First-principles data

CuIr₅La₈ in I4̄, 193Ir Mössbauer spectrum / r²SCAN / ⟨δ⟩ relative to Ir metal: 2.95 mm/s
C₂₁H₁₅FO in C2 / HSE06 / calculated energy band gap: 3.1 eV
Co₃Fe₂Mn in P4/mmm / LDA (remark: doubtful: it includes the strain energy of another functional's geometry) / formation energy: 0.0 eV per atom
Sc6MnIn2 in P-62m / r²SCAN / Mn magnetic moment: -3.65 μ_B / In magnetic moment: -0.05 μ_B
cubic perovskite CsF₃Mg, initial space group: Pm-3m / r2SCAN+D3(BJ)-ATM / atomic volume: 15 Å³/atom
PdS₂ in C2/m / HSE06 / calculated energy band gap: 0.9 eV; vs experiment: PdS2 (Pbca): band gap = 0.7 eV
As₄Ba₂CaGa₂ in C2/m / r2SCAN + SOC (remark: The undoped crystal's own electrons and holes change the coefficient by 10 μV/K or more up to 10¹⁸ per cm³ at 300 K, up to 10²⁰ at 600 K and up to 10²⁰ at 900 K, and the second set's often at heavier doping and lower temperature too. Those values, of which some even have their sign reversed, hang on the gap, and on giving electrons and holes the same relaxation time. r2SCAN usually makes a gap too narrow. HSE06 gives these bands a gap of 0.52 eV) / intrinsic conductivity per relaxation time σ/τ at 300 K along the least conductive axis: 0.014 ×10¹⁸ per Ω m s / intrinsic conductivity per relaxation time σ/τ at 600 K along the least conductive axis: 0.27 ×10¹⁸ per Ω m s / intrinsic conductivity per relaxation time σ/τ at 900 K along the least conductive axis: 0.83 ×10¹⁸ per Ω m s
Br₅CaMnTl in C2/c / r2SCAN+U+rVV10 / E(VB) − E(VB−1) in the spin channel of the valence-band maximum: 0.09 eV
Heusler VNi2Sn in Fm-3m / rMS-RPBEl / formation energy: -0.2 eV per atom
AgTi(SO4)2 in C2/m / r2SCAN+U / electric field gradient Vzz at S: -2.99 ×10²¹ V/m² / EFG asymmetry parameter η at the S site: 0.28 / magnitude of the S quadrupole coupling constant: 5.02 MHz / highest ν_NQR(S): 2.54 MHz
MnO₄Ta in C2/m, temperature: 300 K / r2SCAN+U / lattice thermal conductivity along the a axis within a single 100 nm grain: 3.1 W/m-K / phonon thermal conductivity in the b direction inside one 100 nm grain: 6.5 W/m-K / lattice contribution to the thermal conductivity along c within one grain of size 100 nm: 4.4 W/m-K
LaNiO2 in P4/mmm, -1% biaxial strain in the (100) plane / GGA-PBEsol / c lattice constant: 3.322 Å / volumetric mass density: 7.636 g/cm3 / average nearest-neighbor distance: 2.085 Å / smallest first-neighbour distance of oxygen: 1.922 Å / distance from O to its farthest first-shell neighbor: 1.955 Å / strain perpendicular to the (100) plane: 0.728 %; vs experiment: unstrained LaNiO2 (infinite-layer tetragonal, P4/mmm): a = 3.958, c = 3.363 Å (300 K, powder XRD)
Cs2NbI6 in Fm-3m / GGA-PBEsol / minimum optical phonon frequency ω_min at the Γ point (imaginary modes negative): 24.67 cm-1
CsLiB2Cl8 in R-3 / r2SCAN+rVV10 / EFG asymmetry parameter η at the B site: 0.00 / magnitude of the B quadrupole coupling constant: 0.079 MHz / highest ν_NQR(B): 0.039 MHz
monoclinic LaO₄Ta, point defect Sr_La, 1 out of 4 / r²SCAN / net magnetic moment of the simulation cell (spin only): 1 μ_B / maximum local spin moment: 0.497 μ_B
C₁₂H₆N₂S₃ in P1̄ / r2SCAN+rVV10 / hull distance: 272 meV/atom / atomisation energy per atom: 5.32 eV per atom / volumetric mass density: 1.65 g/cm3
NaSc3Br8 in Cmc21 / r2SCAN+rVV10 / largest spin magnetic moment in an atom-centered sphere: 0.46 μ_B / total energy of the lowest non-AM ordering minus that of the lowest AM ordering: -1.1 meV per magnetic atom
MgZnSnO4 in Imma, electrons / r2SCAN + SOC / maximum power factor divided by relaxation time at 300 K: 2.2 ×10¹⁰ W/(m K² s) / maximum power factor divided by relaxation time at 600 K: 6.0 ×10¹⁰ W/(m K² s) / maximum power factor divided by relaxation time at 900 K: 11 ×10¹⁰ W/(m K² s)
alpha-Sc / PET-OMAD-S (machine-learned potential) / atomic volume: 24 Å³/atom; vs experiment: volume = 25.00 Å³/atom (diffraction)
Ge₀.₂₇Sb₀.₄Te₀.₃₃ glass / r2SCAN with HSE06's shift (remark: a learned potential made the glass) / refractive index (1550 nm): 5.516
Cl₂O₈Se₃Sr₃ in Pnma / r2SCAN shifted to the HSE06 gap / energy at which direct absorption first reaches 1 per micrometre: 5.10 eV / calculated onset energy in excess of the band gap Eg: 0.17 eV / energy at which direct absorption first reaches 10 per micrometre: 5.80 eV / direct optical absorption coefficient α at λ = 589 nm: 0.00 per μm / theoretical maximum power conversion efficiency of a 0.5 μm thick solar cell from direct absorption: 0.0 %
delafossite CuInO₂, ε_[0001] = +0.5%, uniaxial / PET-MAD-S 1.6+D3(BJ) (machine-learned potential) / elastic strain energy: 0.254 meV/atom / uniaxial normal stress (compression negative): 1.266 GPa
CaLa₂N₄Np in Fmm2 / r²SCAN / atomic volume: 17 Å³/atom
Lu₂O₁₂W₃ in Pbcn / r²SCAN / K0: 35 GPa
4H-Se₂Sn in P6₃mc, p-type transport / r2SCAN + SOC (remark: The undoped crystal's own electrons and holes change the coefficient by 10 μV/K or more up to 10¹⁸ per cm³ at 600 K and up to 10¹⁹ at 900 K, and the second set's often at heavier doping and lower temperature too. Those values, of which some even have their sign reversed, hang on the gap, and on giving electrons and holes the same relaxation time. r2SCAN usually makes a gap too narrow. HSE06 gives these bands a gap of 1.03 eV) / thermoelectric power at 900 K and a carrier density of 1e+18 cm⁻³: -289 uV/K / thermoelectric power at 900 K and a carrier density of 1e+20 cm⁻³: 397 uV/K / thermoelectric power at 900 K and a carrier density of 1e+21 cm⁻³: 222 uV/K
Pt₃SnY₄ in Pmm2 / r²SCAN / spectral reflectance R(λ) at 450 nm: 46 % / spectral reflectance R(λ) at 550 nm: 45 % / spectral reflectance R(λ) at 633 nm: 49 % / spectral reflectance R(λ) at 650 nm: 51 %
Cd₅MgTe₇Zn in Cm, at a pressure of 1 GPa / GGA-PBEsol / calculated lowest direct bandgap: 0.971 eV
HfS₂Se₂Te₂Zr₂ in Cm, (001) in-plane biaxial strain of -1.2% / rVV10 / calculated energy band gap: 0.0 eV
Ge₅N₂Sr₆ in Pmmn / r²SCAN / percent expansion of the a axis for 1% volume expansion: 0.31 / relative change in lattice constant b (%) for a volume expansion of 1%: 0.32 / linear strain along c (%) per 1% increase in volume: 0.38
GaPt₆Y₂ in C2/m / r²SCAN / spectral reflectance R(λ) at 450 nm: 54 % / spectral reflectance R(λ) at 550 nm: 57 % / spectral reflectance R(λ) at 633 nm: 59 % / spectral reflectance R(λ) at 650 nm: 59 %
GaAs, Be migration by the vacancy mechanism, zinc-blende, on Ga's site, paired with a vacancy of Ga, charge -4 / RPA+ on HSE06's orbitals (remark: The guest and the vacancy have formal charges of one sign, so they may repel, and be kept together only by the definition; this method missed its lab check) / barrier to long-range migration in 3D: 2.05 eV
Ca₁₀FGe₆ in I4̄2m / r²SCAN / average QTAIM atomic volume of Ca: 15.8 Å^3 / average QTAIM atomic volume of Ge: 43.4 Å^3 / average QTAIM atomic volume of F: 15.0 Å^3